| Formula | Space group | Case | Theory | Remark | Result | experimental value |
|---|---|---|---|---|---|---|
| CrAs | Pnma | - | PBE+D3 | - | volume 14.7 Å³ per atom | volume 15.57 Å³/atom (diffraction) |
| Fr$_{3}$Cu$_{3}$Sb$_{2}$ | R$\bar{3}$m | - | r2SCAN + spin-orbit coupling | - | valence spin splitting 0.00 meV; valence spin splitting coefficient α 0.00 eV Å; conduction spin splitting 0.00 meV; conduction spin splitting coefficient α 0.00 eV Å | - |
| BaCa$_{4}$Mg$_{5}$ | P4/mmm | - | DFT (r2SCAN) | - | permittivity at 633 nm (ε1) -6.1; permittivity at 633 nm (ε2) 11 | - |
| La3ZrP5 | P63/mcm | - | DFT (r2SCAN) | - | absorption of a small sphere in water (400 to 700 nm) 12 μm²/μm³; absorption of a small sphere in water (700 to 1350 nm) 5.4 μm²/μm³ | - |
| CsRbTl$_{2}$Br$_{4}$ | P2/m | - | r2SCAN+rVV10 | - | nearest neighbours (Tl–Br) 3.31 Å; nearest neighbours (Rb–Br) 3.45 Å; nearest neighbours (Cs–Br) 3.51 Å | - |
| Ba$_{2}$Pt$_{6}$InAl | R$\bar{3}$m | - | DFT (r2SCAN) | - | unscreened plasma energy of free electrons 2.19 eV; least unscreened plasma energy over polarisations 1.04 eV; lowest plasmon 22.34 eV; plasmonic quality −ε1/ε2 at 633 nm 0.10; sunlight absorbed by an opaque piece 44 %; daylight through a 10 nm film 28 % | - |
| magnesium orthosilicate | P$\bar{3}$m1 | p-type conduction | r2SCAN + spin-orbit coupling | - | highest power factor over relaxation time (300 K) 6.9 ×10¹⁰ W/(m K² s); highest power factor over relaxation time (600 K) 12 ×10¹⁰ W/(m K² s); highest power factor over relaxation time (900 K) 14 ×10¹⁰ W/(m K² s) | - |
| FeIrBr$_{6}$ | P$\bar{3}$1c | - | r2SCAN+U+rVV10 | - | calculated band gap 1.19 eV | - |
| C$_{4}$H$_{7}$N$_{8}$NaO$_{3}$ | P$\bar{1}$ | - | r2SCAN and r2SCAN+rVV10 | - | static dielectric constant 4.4 | - |
| TiPtNiZn | I$\bar{4}$m2 | uniaxially strained by -2.25% along [100], zero transverse strain | DFT (r2SCAN) | - | lowest optical phonon at the zone centre (negative if imaginary) 147.4 cm⁻¹ | - |
| non-crystalline Fe$_{0.52}$Co$_{0.28}$Zr$_{0.2}$ | - | - | DFT (r2SCAN) | a learned potential made the glass; some cells are partly ordered | harmonic heat capacity (100 K) 0.232 J/(g K); harmonic heat capacity (150 K) 0.302 J/(g K); harmonic heat capacity (200 K) 0.336 J/(g K); harmonic heat capacity (250 K) 0.354 J/(g K); harmonic heat capacity (300 K) 0.365 J/(g K); harmonic heat capacity (400 K) 0.376 J/(g K) | - |
| WMo$_{2}$Te$_{6}$ | Cmcm | neutral molybdenum monovacancy ($\mathrm{V_{Mo}}$) | r2SCAN+rVV10 | - | change of the net moment by a vacancy 2 μB | - |
| 3C-silicon carbide | - | - | r2SCANh | - | calculated band gap 2.28 eV | band gap 2.3 eV (β, sphalerite, 298 K) |
| Hg2GeF8 | C2/m | - | DFT (r2SCAN) | - | energy above hull 9 meV/atom; cohesive energy 3.16 eV/atom; density 7.03 g/cm³; formation energy with spin-orbit coupling -2.074 eV/atom | - |
| Tl$_{2}$Te$_{3}$O$_{7}$ | P$\bar{1}$ | - | Meep, on r2SCAN with the gap of HSE06 | - | wire-grid extinction ratio at 193 nm 35.8 dB; wire-grid transmittance at 193 nm 27 % | - |
| barium disilicate | Pnma | Ba 3d5/2 core level | hybrid DFT (HSE06) | - | binding energy from the valence band top 773.18 eV | - |